Task: estimate the PET-OMat-S (machine-learned potential) result for fluorite-type PtGa2 (space group Fm-3m) (+1.12% shear strain between [110] and [001]).
Answer: lowest optical phonon at the zone centre (negative if imaginary) 148.6 cm⁻¹

Q: What does GGA-PBEsol give for tetragonal YCo2B2C (space group I4/mmm)?
A: The volume is 10.4 Å³ per atom.

Task: estimate the r²SCAN+U result for tetragonal MnPdF3 (manganese palladium fluoride) (space group P4/mmm).
Answer: density 5.34 g/cm³, energy above competing phases 394 meV/atom and states at Fermi level 0.49 per eV per atom

Task: estimate the r²SCAN result for tetragonal intermetallic Mo6ReMn (space group I4/mmm) (species: O2).
Answer: energy given off on taking up O2 7.61 eV per molecule and mass that the first step takes up as O2 2.0 %

Q: What does PET-OMAD-S (machine-learned potential) give for tetragonal VTaNbC3 (vanadium tantalum niobium carbide) (space group I4mm)?
A: The elastic constant C44 is 124.7 GPa, the Poisson's ratio (Hill average) is 0.260, the longitudinal speed of sound in a polycrystal is 7.250 km/s, the transverse speed of sound in a polycrystal is 4.127 km/s and the elastic Debye temperature is 626.0 K.

Q: What does GGA-PBE give for hafnium zirconate (space group P-4m2) (+1.5% (001) biaxial strain) (remark: without LO-TO splitting)?
A: The top optical phonon is 626 cm⁻¹.

Task: estimate the r²SCAN result for rhombohedral Zr3Nb6Ge2C7 (space group R-3m).
Answer: energy of formation -0.75 eV per atom

Task: estimate the GGA-PBEsol result for zinc(II) oxide (-1% (0001) biaxial strain).
Answer: strain normal to the (0001) plane 1.020 %

Task: estimate the r²SCAN result for Mg(BF4)2 (space group P-3m1).
Answer: volume 11.6 Å³ per atom

Q: What does r²SCAN give for LaBeBO4 (space group I-4)?
A: The energy of formation is -3.11 eV per atom.

Q: What does r²SCAN give for YAlN2 (space group P3m1)?
A: The hole mass (harmonic mean over directions) is 2.053 m_e.

Q: What does r²SCAN+SOC give for tetragonal intermetallic NbRu2 (space group I4/mmm) (at the lattice parameters of MoRu2)?
A: The calculated band gap is 0.00 eV.

Q: What does GGA-PBE give for hexagonal lutetium orthoaluminate (space group P63/mmc)?
A: The density is 7.15 g/cm³, the energy above competing phases is 73 meV/atom and the cohesive energy is 6.60 eV/atom.
When LuAlO3 (perovskite, Pnma) is measured, the density is 8.34 g/cm³ (single crystal).

Q: What does r²SCAN+rVV10 give for hexagonal lithium zinc phosphide (space group P63mc)?
A: The volume is 14.8 Å³ per atom.
Measurements on LiZnP (F-43m) find a volume of 16.08 Å³/atom (diffraction).

Task: estimate the r²SCAN result for cubic HoAuSb (holmium gold antimonide) (space group F-43m).
Answer: density 10.50 g/cm³, energy above competing phases 186 meV/atom and states at Fermi level 0.66 per eV per atom

Task: estimate the r²SCAN result for hexagonal intermetallic GdPtGa (space group P-62m).
Answer: bulk modulus 115 GPa

Task: estimate the r²SCAN result for hexagonal carborundum (space group P63/mmc) (remark: doubtful: it includes the strain energy of another functional's geometry).
Answer: energy relative to the zinc blende structure 861.8 meV/atom

Q: What does r²SCAN give for orthorhombic intermetallic W3Ta3PtAg (space group Pmmm)?
A: The density of states within about 0.2 eV of the Fermi level is 0.770 states/eV per atom, the shear modulus (Hill average) is 77.21 GPa, the Young's modulus (Hill average) is 210.1 GPa, the Poisson's ratio (Hill average) is 0.360, the longitudinal speed of sound in a polycrystal is 4.499 km/s and the transverse speed of sound in a polycrystal is 2.102 km/s.

Task: estimate the an optimally tuned hybrid result for cubic K2LiAlF6 (space group Fm-3m).
Answer: calculated band gap 13.82 eV

Q: What does LDA give for a sheet of α-TiCl3 (space group R-3) (1 layer)?
A: The cleavage energy is 0.25 J/m².

Q: What does GGA-PBEsol give for rock-salt magnesium selenide (space group Fm-3m)?
A: The elastic constant C44 is 42.92 GPa, the Poisson's ratio (Hill average) is 0.222, the longitudinal speed of sound in a polycrystal is 5.414 km/s, the transverse speed of sound in a polycrystal is 3.236 km/s and the elastic Debye temperature is 391.2 K.

Q: What does PET-OMat-S (machine-learned potential) give for hexagonal magnesium diboride?
A: The volume is 9.6 Å³ per atom.
In experiments on it, the volume is 9.68 Å³/atom (diffraction).

Q: What does r²SCAN give for tetragonal Cs2Cu2F9 (cesium copper fluoride) (space group P4/mmm)?
A: The largest atomic moment is 0.32 μB, the magnetisation is 0.04 T and the lead of parallel spins over the best other order is 0.0 meV per magnetic atom.

Task: estimate the r²SCAN+rVV10 result for monoclinic KPaOF4 (space group C2/m).
Answer: energy of formation -3.79 eV per atom